[DFT-PBE] CaAl2Si2-type BaMg2As2: calculated least direct gap = 1.41 eV
[DFT-r2SCAN] NaEuAsS4 (Ama2): calculated least direct gap = 0.20 eV
[DFT-HSE06] K2VF7 (Cmme): calculated least direct gap = 3.58 eV
[DFT-r2SCAN] K2HgS (potassium mercury sulfide) (#225): calculated least direct gap = 2.37 eV
[r2SCANh] LiTlS2 (lithium thallium sulfide) (#122): calculated least direct gap = 2.18 eV, density = 4.85 g/cm³, energy above competing phases = -32 meV/atom
[DFT-HSE06] LaTaO4 (C2/c): calculated least direct gap = 5.87 eV
[DFT-HSE06] CsMgSF (Cmcm): calculated least direct gap = 3.78 eV, density = 3.28 g/cm³, energy above competing phases = 71 meV/atom
[DFT-HSE06] Cs2KYCl6 (cesium potassium yttrium chloride) (#225): calculated least direct gap = 6.44 eV, density = 2.81 g/cm³, energy above competing phases = 11 meV/atom
[r2SCAN+rVV10] FeGaN2 (iron gallium nitride) (#33): calculated least direct gap = 1.74 eV
[DFT-r2SCAN] FeF3 (iron fluoride) (#204): calculated least direct gap = 3.03 eV
[DFT-HSE06] RbBeNbO4 (rubidium beryllium niobium oxide) (#82): calculated least direct gap = 5.77 eV, density = 3.37 g/cm³, energy above competing phases = 25 meV/atom
[DFT-r2SCAN] PbCuIO6 (#149): calculated least direct gap = 1.03 eV
[r2SCAN+U] LuFe2O4 (lutetium iron oxide) (#10): calculated least direct gap = 1.42 eV; vs lab value: LuFe2O4 (R-3m): band gap = 0.5 eV (optical spectroscopy)
[DFT-HSE06] Zn2AlPS2 (#44): calculated least direct gap = 3.42 eV
[DFT-HSE06] LiErTe2 (I41/amd) (remark: 4f levels left out): calculated least direct gap = 1.53 eV
[DFT-HSE06] Y2TeSe2 (C2/m): calculated least direct gap = 1.72 eV, density = 4.96 g/cm³, energy above competing phases = 9 meV/atom
[r2SCAN+rVV10] Ca2PbCl6 (calcium lead chloride) (#166): calculated least direct gap = 3.80 eV
[DFT-HSE06] CuBS2 (Pmc21): calculated least direct gap = 2.46 eV; vs lab value: CuBS2 (I-42d): optical gap = 3.61 eV (at an unstated temperature, by diffuse reflectance, on a powder)
[DFT-HSE06] Ag2PaF7 (silver protactinium fluoride) (#15): calculated least direct gap = 3.88 eV
[rev-vdW-DF2] ordered In0.25Ga0.5Al0.25Se (#156): calculated least direct gap = 0.76 eV
[DFT-HSE06] PbPoF6 (#148): calculated least direct gap = 5.31 eV
[r2SCAN+rVV10] Ag2CdI4 (silver cadmium iodide) (#160), without spin polarization: calculated least direct gap = 0.60 eV
[DFT-HSE06] Cs3AgGe4 (cesium silver germanide) (#59): calculated least direct gap = 1.77 eV
[DFT-HSE06] CdBeBr4 (cadmium beryllium bromide) (#112): calculated least direct gap = 4.38 eV, density = 3.83 g/cm³, energy above competing phases = 19 meV/atom
[DFT-HSE06] ordered PbTe0.5Se0.5 (#166): calculated least direct gap = 0.94 eV; vs lab value: PbTe0.5Se0.5 (alloy, Fm-3m): band gap = 0.3 eV (300 K, optical gap)
[DFT-HSE06] BaTiF6 (barium titanium fluoride) (#166): calculated least direct gap = 6.84 eV
[HSE06+D3] LiMnP (lithium manganese phosphide) (#131): calculated least direct gap = 2.84 eV, density = 3.28 g/cm³; vs lab value: LiMnP (LiMnP type, P4/nmm): density = 3.05 g/cm³ (measured density)
[DFT-r2SCAN] NaMn2GaO4 (sodium manganese gallium oxide) (#82): calculated least direct gap = 1.35 eV
[DFT-HSE06] NaBaAsO4 (#156): calculated least direct gap = 5.59 eV
[DFT-HSE06] YBi3Se3S3 (C2/m): calculated least direct gap = 1.49 eV
[DFT-HSE06] ZnAu2O4 (zinc gold oxide) (#88): calculated least direct gap = 2.82 eV
[HSEsol] BeAl2Se4 (I-4): calculated least direct gap = 3.14 eV, density = 4.13 g/cm³, energy above competing phases = 13 meV/atom